r2SCAN+rVV10 predicts that a LaH₂(111) (Fm3̄m)/TiSi(001) (Pnma) stack has a work of separation W_sep of 1.86 J/m2, a shortest distance across the interface of 1.83 Å and a ΔΦ (film relative to the substrate) of -1.49 eV.
r2SCAN+rVV10 predicts that SnCuNd₃Se₇ in P6₃ has a C11 of 104 GPa, a C12 of 35.3 GPa, a C13 of 46.2 GPa, a C33 of 55.8 GPa and a C44 of 30.1 GPa.
r²SCAN gives Sr2Pt5Ag5 in Pmmm a bare plasma frequency ωpl of 4.15 eV, a r.m.s. Fermi speed of 6.40 ×10⁵ m/s, a ρλ of 19.1 ×10⁻¹⁶ Ω m², a lowest plasma frequency ωp of 3.87 eV, a ħω_p (max) of 4.30 eV and a ρλ along the most favorable axis of 18.0 ×10⁻¹⁶ Ω m².
Experimentally, PbZr0.5Ti0.5O3 (alloy, P4mm) has a refractive index of 2.54 (film, ellipsometry at 633 nm). r²SCAN gives Pb2ZrTiO6 in I4mm a n (E ⊥ c) of 2.470 and a refractive index for light polarized along the c axis of 2.419.
r2SCAN+rVV10 with HSE06 band edges gives a vacancy on the Al sublattice (V_Al) in Al₂CaBa₂As₄ in C2/m (remark: further charges may be stable) an unpaired electron count at charge -1 of 0.00 and an unpaired electron count at charge -2 of 1.
r2SCAN+U predicts that Rb3WF7 in P4/mbm has a net magnetization of 0.18 μB per atom.
r²SCAN gives Sn₄Au₃PtSr₂ in P4̄m2 a 5d orbital population per Pt atom (occupied states) of 9.2, a barycentre of the filled part of the Pt 5d band referenced to the Fermi energy of -3.11 eV, a 5d orbital population per Au atom (occupied states) of 9.7, a barycentre of the filled part of the Au 5d band referenced to the Fermi energy of -5.12 eV, a 5s orbital population per Sn atom (occupied states) of 1.6 and a barycentre of the filled part of the Sn 5s band referenced to the Fermi energy of -7.51 eV.
r2SCAN+U predicts that Cr₂Y₂O₇ in I4₁/a has a 1D u_rms(Y) at 298 K of 0.097 Å, a 1D u_rms(Cr) at 298 K of 0.065 Å and a 1D u_rms(O) at 298 K of 0.075 Å.
r²SCAN gives Ir₆Ru₅Mn in Cmmm an average Bader volume of Mn of 9.5 Å^3, an average Bader volume of Ru of 12.9 Å^3 and an average Bader volume of Ir of 15.4 Å^3.
r2SCAN+U predicts that CrV2O6 in Pc has an energy above the hull (EAH) of 30 meV per atom and a crystal density of 4.64 g/cc.
r²SCAN predicts that Lu8ZnAl4O18 in P21 (no spin) has an average volume per atom of 12.8 Å^3/atom.
r²SCAN gives WTa₅ in C2/m a 5d orbital population per Ta atom (occupied states) of 4.0, a barycentre of the filled part of the Ta 5d band referenced to the Fermi energy of -1.83 eV, a 5d orbital population per W atom (occupied states) of 5.0 and a barycentre of the filled part of the W 5d band referenced to the Fermi energy of -2.02 eV.
r²SCAN predicts that LaRhSn5 in P4/mmm has a volume-normalized absorption cross section of a small nanosphere in water (400–700 nm) of 12 μm²/μm³ and a volume-normalized absorption cross section of a small nanosphere in water (700–1350 nm) of 3.5 μm²/μm³.
r2SCAN shifted to the HSE06 gap gives EuB12H12 in P31c a n∞ of 1.78, a clamped-ion dielectric permittivity ε(∞) of 3.15, a refractive index at a wavelength of 589 nm of 1.80, a birefringence Δn at long wavelengths of 0.005, a birefringence (λ = 589 nm) of 0.005 and an Abbe value of 43.
r²SCAN gives PdMg₄Y in Pmma an average volume per atom of 22.4 Å^3/atom.
r²SCAN predicts that AlZnCa₃ in Cmcm has a Ca 3d partial density of states at the Fermi level per eV per Ca atom of 0.47, a Zn 3d partial density of states at the Fermi level per eV per Zn atom of 0.008 and an Al 3p partial density of states at the Fermi level per eV per Al atom of 0.74.
r²SCAN predicts that Co₄Fe₃Mn in P4/mmm has a magnetization of 2.40 T and a spin polarization of the density of states at the Fermi level of 68 %.
r2SCAN+rVV10 predicts that an In(001) (I4/mmm)/NbAs(001) (I4₁md) stack, fit 2 has a shortest distance across the interface of 2.83 Å.
r2SCAN+U shifted to the HSE06 gap gives TiNaF₄ in Pbcn a refractive index n along [100] at λ = 589 nm of 1.46, a refractive index along the b axis at 589 nm of 1.45 and a refractive index for 589 nm light polarised parallel to the c-axis of 1.50.
r²SCAN gives Zn2In2O5 in R3m a maximum Pockels coefficient r_max of 1.52 pm/V, a (n³r)_max of 13.9 pm/V and a largest electro-optic n³r normalised to the permittivity along the field of 0.71 pm/V.
r2SCAN with HSE06 band edges predicts that a vacancy on the Sr sublattice (V_Sr) in Al₄Y₂Sr₆O₁₅ in C2 (site 4c at 0.16 0.56 0.97) (remark: further charges may be stable) has an unpaired electron count at charge -1 of 1 and an unpaired electron count at charge -2 of 0.00.
r2SCAN+rVV10 predicts that a random mixed crystal of Ti₀.₂₃₈Pt₀.₇₆₂Se₂ in P3̄m1 has an enthalpy of mixing of 30.3 meV per atom, a regular-solution interaction parameter of 0.501 eV per shared site, a spin magnetisation per atom of 0.00 μB per atom, a crystal density of 7.98 g/cc and a relative volume deviation from Vegard's law of 3.0 %.
PET-OMat-S (machine-learned potential) predicts that YbK₂Cl₄ in I4/mmm has a minimum optical phonon frequency ω_min at the Γ point (imaginary modes negative) of 31.31 cm^-1.
HSE06 gives TiS in P6̄m2 a mean density of states in a window of roughly ±0.2 eV centred on EF of 0.104 states/eV per atom.
r2SCAN with spin–orbit coupling gives positive charge carriers (holes) in GaGeS in R3̄m (remark: The undoped crystal's own electrons and holes change the coefficient by 10 μV/K or more up to 10¹⁸ per cm³ at 600 K and up to 10¹⁹ at 900 K, and the second set's often at heavier doping and lower temperature too. Those values, of which some even have their sign reversed, hang on the gap, and on giving electrons and holes the same relaxation time. r2SCAN usually makes a gap too narrow. HSE06 gives these bands a gap of 0.67 eV) a Seebeck coefficient (1e+18 cm⁻³ doping, 900 K) of -10 μV/K, a Seebeck coefficient (1e+19 cm⁻³ doping, 900 K) of 239 μV/K and a Seebeck coefficient (1e+20 cm⁻³ doping, 900 K) of 182 μV/K.
HSE06 predicts that the WBa₃O₆(213̄4) surface in R3̄ (terminated by Ba over Ba₂O₆, from the bulk band edges) has an E_vac − E_CBM of 0.57 eV.
rVV10 predicts that Ag₂TeF₆ in R3̄ has an incompressibility of 30 GPa.
r2SCAN+rVV10 predicts that Ni₃VP₃ in Cmcm has a maximum local magnetic moment of 1.34 μ_B, a magnetization of 0.00 T, an absolute spin polarisation at the Fermi level of 0.00 % and an energy gain of the FM state over the most stable alternative spin configuration of -49 meV per magnetic atom.
r2SCAN+rVV10 gives IrSe₂F in R3m a 1D u_rms(Ir) at 0 K of 0.030 Å, a 1D u_rms(Se) at 0 K of 0.038 Å and a 1D u_rms(F) at 0 K of 0.082 Å.
r²SCAN predicts that GaZn₂PdLa in Imm2 has a free-carrier plasma energy without interband screening of 4.38 eV, a smallest eigenvalue of the unscreened plasma frequency tensor of 4.21 eV, a lowest volume plasmon energy Ep of 12.42 eV, a −Re(ε)/Im(ε) at a wavelength of 633 nm of 0.64, a solar absorptance of an opaque sample of 36 % and a visible light transmission (VLT) through a 10 nm film of 33 %.
r²SCAN predicts that ZnZr₄C₂S in P6̄m2 has an imaginary part of the interband dielectric function at 3 eV of 11 and an imaginary part of the interband dielectric function at 5 eV of 7.9.
r²SCAN predicts that CuCaBN in P4/nmm has a Ca 3d partial density of states at the Fermi level per eV per Ca atom of 0.19, a Cu 3d partial density of states at the Fermi level per eV per Cu atom of 0.12, a B 2p partial density of states at the Fermi level per eV per B atom of 0.29 and a N 2p partial density of states at the Fermi level per eV per N atom of 0.16.